First-principles data

Calculations on TiSi2(010) (Cmcm) on a MgTe2(100) (Pa-3) substrate with r²SCAN+rVV10 with HSE06 band edges (remark: this method failed a lab check: a barrier's change between two metals on one substrate) yield an n-type Schottky barrier of 0.33 eV and a p-type Schottky barrier of 1.41 eV.

With HSE06 hybrid DFT, we obtain for a neutral Sn self-interstitial in cubic inverse perovskite Ba3SnN (relative to the pure elements, supercell of 40 atoms) (remark: doubtful: it includes the strain energy of another functional's geometry) a defect formation enthalpy ΔHf of -1.27 eV.

With r²SCAN+U shifted to the HSE06 gap, we obtain for NaNi2AtO6 (R3) a long-wavelength refractive index of 2.29, an electronic dielectric constant of 5.23, a 589 nm refractive index of 2.74, a zero-frequency electronic birefringence Δn(0) of 0.092, a refractive-index anisotropy at 589 nm of 0.184 and a direct-transition absorption onset at α = 1 × 10⁴ cm⁻¹ of 1.86 eV.

With DFT (PBEsol), we obtain for MgB2Se2S2 (Cm) an effective mass of electrons of 0.54 m₀.

Calculations on K2CaMgSb2 (P-4m2) with r²SCAN+rVV10 yield a maximum phonon wavenumber of 260 cm^-1, a frequency of the highest longitudinal optical (LO) mode at the Γ point of 233 cm^-1, an average phonon frequency of 125 cm^-1, a Debye temperature θD from the average phonon frequency of 240 K, a largest gap in the phonon spectrum of 14 cm^-1 and a zero-point energy of 23.3 meV/atom.

Calculations on Y3Sc2GaN6 (P4/mmm) with HLE17 yield an effective mass of electrons of 0.32 m₀.

With HSE06 hybrid DFT, we obtain for RbTlPdCl4 (Pmmm) a calculated smallest valence-to-conduction band separation at the same k-point of 2.80 eV, a calculated energy gap including spin-orbit interaction of 2.67 eV and a calculated minimum direct band gap with spin-orbit coupling of 2.79 eV.

With HSE06 hybrid DFT, we obtain for Al on Zr's site next to Ca on Zr's site in monoclinic ZrO2 (P21/c) a metastable (2−/3−) triple acceptor level above the valence band of 1.70 eV and a metastable (2−/3−) triple acceptor level below the conduction band of 3.50 eV.

Calculations on dicobalt silicide (Co2Si) (Fm-3m) ((001)-plane biaxial strain: -2%) with HSE06 hybrid DFT (remark: doubtful) yield a cell volume per atom of 13.0 A^3/atom. Experimentally, unstrained Co2Si (Pnma) has a volume of 10.89 Å³/atom (diffraction).

Calculations on GaN(10-10) covered by Pd2Si with r2SCAN meta-GGA yield an interfacial energy σ of 1.82 J/m².

Calculations on a (11-1) slab of Sr3CuIrO6 (C2/c) (top layer Sr, then Sr and 2 O, from the bulk band edges) with r2SCAN meta-GGA yield a conduction band minimum below the vacuum level of 1.95 eV.

Calculations on La3IrGa3 (C2/m) with r2SCAN meta-GGA yield an average QTAIM atomic volume of La of 25.0 Å3, an average QTAIM atomic volume of Ir of 27.1 Å3 and an average QTAIM atomic volume of Ga of 24.7 Å3.

Calculations on barium sulphate (BaSO4) (Pnma) with r2SCAN meta-GGA (remark: of the electrons alone, at long wavelengths) yield a birefringence magnitude of 0.0149. When BaSO4 (Pnma) is measured, the size of the birefringence is 0.012 (barite, at 589 nm, approximate value).

Calculations on CaMg2Ga2N4 (Cm) with r2SCAN meta-GGA yield a mean atoms-in-molecules (AIM) charge on Ca of 1.50 e, a mean atoms-in-molecules (AIM) charge on Mg of 1.68 e, a mean atoms-in-molecules (AIM) charge on Ga of 1.54 e and a mean atoms-in-molecules (AIM) charge on N of -1.99 e.

Calculations on Mg on Na's site in O3-NaRhO2 (R-3m) with r²SCAN with HSE06 band edges (remark: further charges may be stable) yield a number of unpaired electrons in the +1 charge state of 0.00 and a number of unpaired electrons in the 0 charge state of 1.

With HSE06 hybrid DFT, we obtain for V migration by the interstitial mechanism in BAs (zinc-blende, charge 0, unpaired electrons: 1) (remark: If the spin changes on the way, to 3 unpaired electrons, the barrier in r2SCAN could be as low as 2.75 eV; If the spin changes on the way, to 3 unpaired electrons, the barrier in HSE06 could be as low as 2.60 eV; this method missed its lab check) a 3D migration barrier of 3.06 eV.

With LAK, we obtain for CaLa2Nb2O9 (I4/mmm) (remark: doubtful) a harmonic mean of the directional hole effective masses of 2.602 m₀.

Calculations on KMn(CO3)F (P-6c2) with HSE06 hybrid DFT yield a calculated smallest valence-to-conduction band separation at the same k-point of 5.44 eV.

Calculations on Y3PtAg2In3 (P-62m) with r2SCAN meta-GGA yield a 4d-projected local density of states at the Fermi level per eV per yttrium atom of 0.77, a 5d-projected local density of states at the Fermi level per eV per platinum atom of 0.17, a 4d-projected local density of states at the Fermi level per eV per silver atom of 0.049, a 5s-projected local density of states at the Fermi level per eV per indium atom of 0.023 and a 5p-projected local density of states at the Fermi level per eV per indium atom of 0.46.

With TASK, we obtain for CsRbKBi (F-43m) an effective mass of electrons of 0.21 m₀.

With r2SCAN meta-GGA, we obtain for Ta6NiRu (Pm-3) an average QTAIM atomic volume of Ta of 16.0 Å3, an average QTAIM atomic volume of Ni of 16.1 Å3 and an average QTAIM atomic volume of Ru of 20.6 Å3.

With r2SCAN meta-GGA, we obtain for Sr2PdAu (P21/m) a principal component of the electric field gradient at the palladium site of 4.77 ×10²¹ V/m², a Pd quadrupolar asymmetry parameter ηQ of 0.57, an absolute value of the nuclear quadrupole coupling constant of palladium of 76.1 MHz and a highest-frequency Pd NQR line of 21.6 MHz.

Calculations on CuS6Br2 (P-1) with HSE06 hybrid DFT yield a max abs(m) in Cu atomic spheres of 0.53 μB.

Calculations on CdZnPbSe4 (I-4) (on the lattice of CdZnSnSe4) with PBE0 yield a calculated minimum direct band gap of 1.699 eV.

Calculations on RhIr5Ga6 (Cmmm) with r2SCAN meta-GGA yield a Drude plasma frequency of 4.74 eV, a Fermi-surface rms average of vF of 6.31 ×10⁵ m/s, a product of electrical resistivity ρ and carrier mean free path λ of 17.6 ×10⁻¹⁶ Ω m², a minimum plasma energy ħω_p of 4.55 eV, a largest principal plasma frequency of 4.85 eV and a figure of merit ρλ along the optimal transport axis of 16.4 ×10⁻¹⁶ Ω m².

With HSE06 hybrid DFT, we obtain for HgIn4Sb4Se (R3m) a calculated VBM–CBM gap of 0.17 eV.

Calculations on TlMnInBr4 (P21/m) with r²SCAN+U+rVV10 yield a formation enthalpy of -0.98 eV per atom.

With r2SCAN meta-GGA, we obtain for La2In3Si (Pmm2) an optical reflectivity R at 450 nm of 46 %, an optical reflectivity R at 550 nm of 44 %, an optical reflectivity R at 633 nm of 52 % and an optical reflectivity R at 650 nm of 54 %.

With r²SCAN+rVV10, we obtain for Ba4N2HCl (R-3m) a bandgap pressure coefficient αP of -59.3 meV/GPa, a calculated band gap volume deformation potential of 2.42 eV, a calculated volume deformation potential of the minimum direct band gap of 2.22 eV and a modulus of hydrostatic compression of 40.8 GPa.

With HSE06 + SOC, we obtain for p-type conduction in Ca2ZnSbN (P4/mmm) a Seebeck coefficient at 300 K and a carrier concentration of 1e+18 cm⁻³ of 15 μV/K, a Seebeck coefficient at 300 K and a carrier concentration of 1e+19 cm⁻³ of 15 μV/K, a Seebeck coefficient at 300 K and a carrier concentration of 1e+20 cm⁻³ of 16 μV/K and a Seebeck coefficient at 300 K and a carrier concentration of 1e+21 cm⁻³ of 17 μV/K.

Calculations on Y3Mg2RuIr2Zn (Amm2) with r2SCAN meta-GGA (remark: metallic, and in good metals electrons carry most of the heat) yield a bulk modulus divided by modulus of rigidity of 2.51, a longitudinal sound velocity vL of 4.40 km s⁻¹, a transverse wave speed cT of 2.24 km s⁻¹, a mean sound velocity vm of 2.51 km s⁻¹, a ΘD of 276 K and a κ_min of 0.67 W m-1 K-1.

Calculations on LuTiZr6 (P-6m2) with HSE06 hybrid DFT (remark: doubtful: it includes the strain energy of another functional's geometry) yield a formation enthalpy of 0.04 eV per atom.